Calculated properties

formula  space group  case  functional  remark  result  measured
tetragonal CuHg2GaS4  I-4, tetragonal  point defect F_S  hybrid DFT (HSE06)  -  donor level (+1/0) above Ev 0.98 eV; donor level (+1/0) below Ec 0.00 eV  -
tetragonal Mg2Ti2Au2AgZn  P-4m2, tetragonal  -  PET-MAD-S 1.6 (machine-learned potential)  -  average volume per atom 16.9 Å3/atom  -
triclinic GaSe2  P-1, triclinic  -  r²SCAN+rVV10  has imaginary modes  largest imaginary phonon frequency -13 cm-1; highest lattice vibrational frequency 312 cm-1  -
YF3 (001) (β-YF3 type)–CuPd (110) interface  -  -  r²SCAN+rVV10  -  equilibrium interfacial distance d0 2.16 Å  -
orthorhombic La2NiPd  Amm2, orthorhombic  -  DFT (r2SCAN)  -  Re εr at 633 nm wavelength -3.9; Im(ε) at 633 nm 19  -
CsAgTiTe3  P21/m  -  r²SCAN+rVV10  -  main component Vzz of the EFG tensor at Ti -2.67 ×10²¹ V/m²; (Vxx − Vyy)/Vzz at the Ti site 0.03; magnitude of the Ti quadrupole coupling constant 16.0 MHz; highest Ti NQR frequency 3.42 MHz  -
trigonal CaSn2  P-3m1, trigonal  +1.5% strain applied along the [11-20] axis  PET-OMat-S (machine-learned potential)  -  frequency of the lowest Γ-point optical mode (negative values denote imaginary frequencies) 118.8 cm-1  -
orthorhombic RbWO2F3  Imma, orthorhombic  -  DFT (r2SCAN)  -  formation energy -2.79 eV atom⁻¹  -
tetragonal Ni5PdPt4  P4/mmm, tetragonal  -  DFT (r2SCAN)  -  net magnetic moment μ 0.63 μB/atom  -
cubic GeAs4Se8  F-43m, cubic  -  r²SCAN and r²SCAN+rVV10  signs depend on the cell's orientation  linear electro-optic coefficient r41 2.39 pm/V  -
orthorhombic Sb2O2(SO4)  P2_12_12, orthorhombic  -  r²SCAN and r²SCAN+rVV10  signs depend on the cell's orientation  purely electronic Pockels coefficient r41 -0.31 pm/V; purely electronic Pockels coefficient r52 -0.32 pm/V; purely electronic Pockels coefficient r63 -0.27 pm/V  -
monoclinic CeDyHo2N4  P2/m, monoclinic  -  DFT (r2SCAN)  -  distance between the nearest holmium and nitrogen atoms 2.44 Å; distance between the nearest cerium and nitrogen atoms 2.46 Å; distance between the nearest dysprosium and nitrogen atoms 2.46 Å  -
monoclinic ZnC2O4  P2_1/c, monoclinic  point defect Cd_Zn, 1 of 4 replaced  SevenNet-0+D3(BJ) (machine-learned potential)  -  substitution energy E_sub 0.39 eV  -
rhombohedral Hf3Cr2C2N3  R3m, rhombohedral  -  MACE-MPA-0 (machine-learned potential)  without LO-TO splitting  highest Γ-point phonon frequency 599 cm-1  -
orthorhombic Ca2MgPt2  Immm, orthorhombic  (0 1 1) slab, outermost layer Ca, subsurface Pt  DFT (r2SCAN)  -  surface energy σ 1.03 J m-2  -
rhombohedral RhPt4  R-3m, rhombohedral  -  DFT (r2SCAN)  -  electronic DOS at the Fermi energy 1.26 per eV per atom  -
tetragonal RbLiMnTe2  I-4m2, tetragonal  -  r²SCAN+rVV10  -  conduction-band density-of-states effective mass 3.4 m0; effective density of states in the conduction band at 300 K 1.6e+20 cm^-3; splitting between the lowest CB and the next like-spin CB 0.02 eV; effective hole mass 0.79 m0; hole DOS effective mass 0.87 m0; valence band effective density of states Nv at 300 K 2e+19 cm^-3  -
orthorhombic BaMgMnTe3  Cmcm, orthorhombic  -  r²SCAN+rVV10  -  computed smallest valence-to-conduction band separation at the same k-point 1.72 eV; computed fundamental gap including spin–orbit effects 1.37 eV  -
La2ScAlSe6  Fm-3m  -  DFT (PBEsol)  -  formation energy -1.35 eV atom⁻¹  -
laurionite-type Pb(OH)Br  -  -  DFT (r2SCAN)  -  average volume per atom 19.3 Å3/atom  -
α-N  Pa-3  -  hybrid DFT (HSE06)  -  computed energy gap 9.65 eV  N2 (Pa-3): optical gap 8.5 eV (film, 6 K, VUV absorption)
monoclinic C13H5F5O2  P2_1, monoclinic  -  DFT (r2SCAN)  -  r2SCAN gap without SOC 2.22 eV  -
Ra2N2I  C2/c  -  r²SCAN+rVV10  -  formation energy -1.08 eV atom⁻¹  -
trigonal In2Mg2O5  P-3m1, trigonal  -  rev-vdW-DF2  -  formation energy -2.10 eV atom⁻¹  -
C4H6O6Zn  P21/c  -  r²SCAN+rVV10  -  vibrational free energy at 50 K 182 meV/atom; vibrational free energy at 100 K 181 meV/atom; vibrational free energy at 200 K 175 meV/atom; vibrational free energy at 298 K 165 meV/atom; vibrational free energy at 600 K 111 meV/atom; vibrational free energy at 1000 K -1 meV/atom  -
orthorhombic Pd5CuSn2  Pbam, orthorhombic  -  DFT (r2SCAN)  -  elastic constant C11 239 GPa; elastic constant C12 108 GPa; elastic constant C13 135 GPa; elastic constant C22 236 GPa; elastic constant C23 140 GPa; elastic constant C33 197 GPa  -
ulexite (NaCaB5O6(OH)6·5H2O)  -  -  r²SCAN+D4  -  average volume per atom 8.2 Å3/atom  volume 8.61 Å³/atom (diffraction)
orthorhombic CsCuPuSe3  Cmcm, orthorhombic  -  r²SCAN+rVV10  -  conduction-band effective mass along a 4.2 m0; electron effective mass along [001] 15 m0  -
Ba3LaTa2O9  P-3m1  -  DFT (r2SCAN)  -  shear modulus G 61.0 GPa; Young's modulus of elasticity 159 GPa; ν 0.31; density ρ 7.53 g cm⁻³; incompressibility K 134 GPa; AU 0.92  -
tetragonal GaBi  P4/nmm, tetragonal  -  r²SCAN+rVV10  -  average Bader volume of Ga 21.1 Å³; average Bader volume of Bi 34.3 Å³  -
trigonal Nb5WC3  P3m1, trigonal  -  DFT (LDA)  -  formation energy -0.47 eV atom⁻¹  -
Hf2Ni3Zn2  R-3m  -  DFT (r2SCAN)  -  volume-normalised absorption cross-section of a small spherical particle in water over 400–700 nm 15 μm²/μm³; volume-normalised absorption cross-section of a small spherical particle in water over 700–1350 nm 5.1 μm²/μm³  -